{"compound": "bismuth indate (BiInO3)", "space_group": "R3c", "method": "PET-OMAD-S (machine-learned potential)", "lowest optical phonon at the zone centre (negative if imaginary) [cm⁻¹]": 81.67, "mean linear thermal expansion coefficient at 300 K [10⁻⁶/K]": 10.77, "mean Grüneisen parameter at 300 K": 1.214, "heat capacity at constant pressure at 300 K [J/(mol K)]": 107.05, "entropy at 298.15 K [J/(mol K)]": 129.65}
{"compound": "NbIrPb", "space_group": "F4̄3m", "method": "r²SCAN", "lowest optical phonon at the zone centre (negative if imaginary) [cm⁻¹]": 157.1, "mean linear thermal expansion coefficient at 300 K [10⁻⁶/K]": 6.596, "mean Grüneisen parameter at 300 K": 1.801, "heat capacity at constant pressure at 300 K [J/(mol K)]": 72.27, "entropy at 298.15 K [J/(mol K)]": 109.41}
{"compound": "InGaPAs", "space_group": "P222₁", "method": "r²SCAN", "lowest optical phonon at the zone centre (negative if imaginary) [cm⁻¹]": 63.29, "mean linear thermal expansion coefficient at 300 K [10⁻⁶/K]": 5.225, "mean Grüneisen parameter at 300 K": 0.701, "heat capacity at constant pressure at 300 K [J/(mol K)]": 91.84, "entropy at 298.15 K [J/(mol K)]": 128.64}
{"compound": "beryllia (BeO)", "space_group": "Pm3̄n", "method": "PET-OMAD-S (machine-learned potential)", "lowest optical phonon at the zone centre (negative if imaginary) [cm⁻¹]": 317.3, "mean linear thermal expansion coefficient at 300 K [10⁻⁶/K]": 4.025, "mean Grüneisen parameter at 300 K": 0.766, "heat capacity at constant pressure at 300 K [J/(mol K)]": 27.20, "entropy at 298.15 K [J/(mol K)]": 16.644, "experiment": "BeO (P63mc): linear thermal expansion coefficient = 8.9 10⁻⁶/K (ceramic, 298 to 1273 K, nominally 99.5% pure), Grüneisen parameter = 1.19 (298 K), heat capacity = 25.6 J/(mol K) (298.15 K, evaluated compilation); BeO (bromellite, P63mc): standard entropy = 3.37 cal/(mol K) (298 K)"}
{"compound": "Al2SbBi", "space_group": "I-42d", "method": "r²SCAN", "lowest optical phonon at the zone centre (negative if imaginary) [cm⁻¹]": 54.67, "mean linear thermal expansion coefficient at 300 K [10⁻⁶/K]": 4.612, "mean Grüneisen parameter at 300 K": 0.561, "heat capacity at constant pressure at 300 K [J/(mol K)]": 91.96, "entropy at 298.15 K [J/(mol K)]": 140.56}
{"compound": "W₃Ga", "space_group": "Pm3̄n", "method": "PET-OMAD-S (machine-learned potential)", "lowest optical phonon at the zone centre (negative if imaginary) [cm⁻¹]": 105.9, "mean linear thermal expansion coefficient at 300 K [10⁻⁶/K]": 6.870, "mean Grüneisen parameter at 300 K": 2.003, "heat capacity at constant pressure at 300 K [J/(mol K)]": 95.96, "entropy at 298.15 K [J/(mol K)]": 137.72}
{"compound": "cubic perovskite BaNbO₃", "system": "at 15 GPa", "method": "LDA", "lowest optical phonon at the zone centre (negative if imaginary) [cm⁻¹]": 151.6, "mean linear thermal expansion coefficient at 300 K [10⁻⁶/K]": 3.688, "mean Grüneisen parameter at 300 K": 1.143, "heat capacity at constant pressure at 300 K [J/(mol K)]": 98.05, "entropy at 298.15 K [J/(mol K)]": 102.35}
{"compound": "HfRu₂Ge", "space_group": "Fm3̄m", "method": "GGA-PBEsol", "lowest optical phonon at the zone centre (negative if imaginary) [cm⁻¹]": 175.4, "mean linear thermal expansion coefficient at 300 K [10⁻⁶/K]": 7.279, "mean Grüneisen parameter at 300 K": 1.966, "heat capacity at constant pressure at 300 K [J/(mol K)]": 95.20, "entropy at 298.15 K [J/(mol K)]": 124.60}